{"compound": "CeNPZn", "space_group": "R-3m, No. 166", "method": "hybrid DFT (HSE06)", "theoretical band gap [eV]": 1.17}
{"compound": "AsCrNi", "space_group": "P-62m, No. 189", "method": "DFT (r2SCAN)", "spectral reflectance R(λ) at 450 nm [%]": 42, "spectral reflectance R(λ) at 550 nm [%]": 47, "spectral reflectance R(λ) at 633 nm [%]": 49, "spectral reflectance R(λ) at 650 nm [%]": 49}
{"compound": "Lu6O12Ru", "space_group": "R-3, No. 148", "system": "at a temperature of 300 K", "method": "DFT (r2SCAN)", "remark": "metallic, and in good metals electrons carry most of the heat; the lattice part leaves out scattering by electrons, so may be too high", "lattice thermal conductivity [W/(m·K)]": 3.0, "phonon thermal conductivity of the isotopically pure crystal [W/(m·K)]": 3.0, "phonon thermal conductivity for a grain size of 100 nm [W/(m·K)]": 2.1, "lattice contribution to the thermal diffusivity [mm²/s]": 1.2, "constant-volume heat capacity [MJ/(m³ K)]": 2.64, "mode-heat-capacity-weighted average anharmonic linewidth as a percentage of frequency": 2.6}
{"compound": "Ag3STe", "space_group": "R-3, No. 148", "method": "DFT (r2SCAN)", "average QTAIM atomic volume of Ag [Å³]": 19.3, "average QTAIM atomic volume of Te [Å³]": 30.6, "average QTAIM atomic volume of S [Å³]": 20.5}
{"compound": "AlBaFGe", "space_group": "P4/nmm, No. 129", "method": "DFT (r2SCAN)", "number of 5p electrons per barium atom in filled states": 5.9, "mean energy of the filled barium 5p states measured from the Fermi level [eV]": -13.53, "number of 3p electrons per aluminum atom in filled states": 1.9, "mean energy of the filled aluminum 3p states measured from the Fermi level [eV]": -4.53, "number of 4s electrons per germanium atom in filled states": 1.4, "mean energy of the filled germanium 4s states measured from the Fermi level [eV]": -7.92}
{"compound": "CdO8Sc4Zn", "space_group": "F-43m, No. 216", "system": "at the lattice parameters of CdZnIn4O8", "method": "hybrid DFT (HSE06)", "theoretical band gap [eV]": 4.45}
{"compound": "beta-silver(I) iodate", "method": "r²SCAN+rVV10", "stiffness coefficient c44 [GPa]": 14.3, "stiffness coefficient c55 [GPa]": 26.5, "stiffness coefficient c66 [GPa]": 11.2}
{"compound": "stannous selenide", "space_group": "Cmcm, No. 63", "method": "r²SCAN+rVV10", "theoretical band gap [eV]": 0.44, "lab value": "SnSe (B29, Pnma): band gap 0.88 eV"}
{"compound": "Au4Ba2Ga3Pd", "space_group": "P-4m2, No. 115", "method": "DFT (r2SCAN)", "plasma frequency [eV]": 4.40, "Fermi-surface rms average of vF [×10⁵ m/s]": 6.22, "ρ0 × λ [×10⁻¹⁶ Ω m²]": 16.3, "minimum plasma frequency [eV]": 3.31, "largest principal value of ωp [eV]": 4.85, "resistivity–mean free path product along the best axis [×10⁻¹⁶ Ω m²]": 13.3}
{"compound": "ordered Ta0.5Nb0.5Sb", "space_group": "Pmm2, No. 25", "method": "DFT (PBEsol)", "lowest optical phonon frequency at Γ (imaginary shown as negative) [cm-1]": 51.61}
{"compound": "Ba2Ga6O11", "space_group": "Pnnm, No. 58", "method": "DFT (r2SCAN)", "electron effective mass along [001] [m₀]": 0.33, "electron m* (∥ a) [m₀]": 0.34, "electron effective mass along [010] [m₀]": 0.37}
{"compound": "sodium strontium orthoborate", "space_group": "P21/c, No. 14", "method": "DFT (r2SCAN)", "highest phonon frequency ω_max [cm-1]": 1365, "highest Γ-point LO phonon wavenumber [cm-1]": 1365, "phonon band center [cm-1]": 434, "Debye characteristic temperature from the first moment of the phonon spectrum [K]": 833, "largest frequency gap in the phonon band structure [cm-1]": 302, "ZPE [meV atom⁻¹]": 80.8}
{"compound": "BiCSbY4", "space_group": "Cmcm, No. 63", "method": "r²SCAN+rVV10", "net magnetization [T]": 0.069, "spin polarization at EF [%]": 34}
{"compound": "CdCu2S2SiTe2", "space_group": "C2, No. 5", "system": "electron carriers", "method": "HSE06+SOC", "thermoelectric power (TEP) at 900 K with doping of 1e+18 per cubic centimetre [μV/K]": -458, "thermoelectric power (TEP) at 900 K with doping of 1e+19 per cubic centimetre [μV/K]": -273, "thermoelectric power (TEP) at 900 K with doping of 1e+20 per cubic centimetre [μV/K]": -153}
{"compound": "C12H10CoN8", "space_group": "P-1, No. 2", "method": "hybrid DFT (HSE06)", "theoretical band gap [eV]": 2.77}
{"compound": "As6HfSc2Sr3", "space_group": "C2/m, No. 12", "method": "r²SCAN+rVV10", "theoretical fundamental gap including spin–orbit effects [eV]": 0.00}
{"compound": "dialuminum trisulfide", "space_group": "Cc, No. 9", "method": "DFT (r2SCAN)", "number of 3p electrons per aluminum atom in filled states": 1.6, "number of 3p electrons per sulfur atom in filled states": 4.7, "occupied S 3p band center relative to the valence band maximum [eV]": -2.78}
{"compound": "Ca2MnHfO6", "space_group": "P21/c", "method": "r²SCAN+U", "largest on-site spin moment (sphere-integrated) [μ_B]": 2.60, "average spin splitting in the highest 1 eV of occupied states [eV]": 0.023, "splitting between spin-up and spin-down bands averaged over the bottom 1 eV of empty states [eV]": 0.013, "energy by which the best altermagnetic configuration is favored over the best non-altermagnetic one [meV per magnetic atom]": 0.0}
{"compound": "La2SiO5", "space_group": "P21/c", "method": "an estimate of Ce³⁺'s light (PBEsol ΔSCF and a learned potential's force constants, scaled to measurement)", "estimated Ce³⁺ 5d–4f photoluminescence (PL) energy [eV]": 3.40}
{"compound": "Rb2Pt3ZrS6", "space_group": "Fmmm", "method": "DFT (r2SCAN)", "occupied S 3p band center relative to the valence band maximum [eV]": -3.30}
{"compound": "BiScO3", "space_group": "C2/c", "method": "DFT (r2SCAN)", "shear modulus [GPa]": 62, "elastic modulus (E) [GPa]": 153}
{"compound": "Mn6Ni16Si7", "space_group": "Fm-3m, No. 225", "method": "DFT (r2SCAN)", "zz component of the Mn electric-field-gradient tensor in its principal axis system [×10²¹ V/m²]": 3.23, "(Vxx − Vyy)/Vzz at the Mn site": 0.00, "magnitude of the Mn quadrupole coupling constant [MHz]": 25.8, "highest nuclear quadrupole resonance frequency of manganese [MHz]": 7.74}
{"compound": "C7H8CuIN2O", "space_group": "P-1, No. 2", "method": "r²SCAN+rVV10", "theoretical lowest direct bandgap [eV]": 1.74, "theoretical fundamental gap including spin–orbit effects [eV]": 1.69}
{"compound": "RbCr5Te8", "space_group": "C2/m", "method": "r²SCAN+rVV10", "average QTAIM atomic volume of Rb [Å³]": 29.8, "average QTAIM atomic volume of Cr [Å³]": 12.3, "average QTAIM atomic volume of Te [Å³]": 36.1}
{"compound": "AgGaInLa", "space_group": "F-43m, No. 216", "system": "(110) surface plane, 12.6 Å thin film", "method": "DFT (PBEsol)", "work function φ [eV]": 3.73}
{"compound": "O4Pb2Ti", "space_group": "Pnma, No. 62", "system": "electron carriers", "method": "r²SCAN+SOC", "thermoelectric power (TEP) at 300 K with doping of 1e+18 per cubic centimetre [μV/K]": -561, "thermoelectric power (TEP) at 300 K with doping of 1e+19 per cubic centimetre [μV/K]": -364, "thermoelectric power (TEP) at 300 K with doping of 1e+20 per cubic centimetre [μV/K]": -180, "thermoelectric power (TEP) at 300 K with doping of 1e+21 per cubic centimetre [μV/K]": -54}
{"compound": "skutterudite iridium triantimonide", "system": "p-type conduction", "method": "r²SCAN+SOC", "remark": "The undoped crystal's own electrons and holes change the coefficient by 10 μV/K or more up to 10¹⁸ per cm³ at 600 K and up to 10¹⁸ at 900 K, and the second set's often at heavier doping and lower temperature too. Those values hang on the gap, and on giving electrons and holes the same relaxation time. HSE06 gives these bands a gap of 0.70 eV", "thermoelectric power (TEP) at 300 K with doping of 1e+18 per cubic centimetre [μV/K]": 168, "thermoelectric power (TEP) at 300 K with doping of 1e+19 per cubic centimetre [μV/K]": 60, "thermoelectric power (TEP) at 300 K with doping of 1e+20 per cubic centimetre [μV/K]": 23}
{"compound": "AlCo2Cu2Ti3", "space_group": "Pmm2, No. 25", "method": "DFT (PBEsol)", "cell volume per atom [Å³ per atom]": 13.2}
{"compound": "trigonal CaSb2O6 (10-11)/cubic Ge (111) heterostructure", "method": "r²SCAN+rVV10 with HSE06 band edges", "valence band lineup (CaSb2O6 measured from Ge) [eV]": -3.83, "conduction band lineup (CaSb2O6 measured from Ge) [eV]": 0.299}
{"compound": "Al6Ca3Pt5", "space_group": "Pmmn, No. 59", "method": "DFT (r2SCAN)", "cell volume per atom [Å³ per atom]": 18.1}
{"compound": "AuO", "space_group": "I41/a, No. 88", "method": "DFT (r2SCAN)", "E_hull [meV atom⁻¹]": 39, "cohesive energy per atom [eV per atom]": 3.21, "volumetric mass density [g cm⁻³]": 12.39, "formation energy per atom including spin-orbit coupling [eV per atom]": -0.089}
{"compound": "Ag3NaS4Zr", "space_group": "P-43m, No. 215", "method": "DFT (PBEsol)", "reciprocal of the direction-averaged inverse hole effective mass [m₀]": 0.714, "modulus of rigidity (Hill average) [GPa]": 14.57, "Young's modulus (Voigt–Reuss–Hill average) [GPa]": 38.93, "c11 [GPa]": 72.22, "c12 [GPa]": 23.34}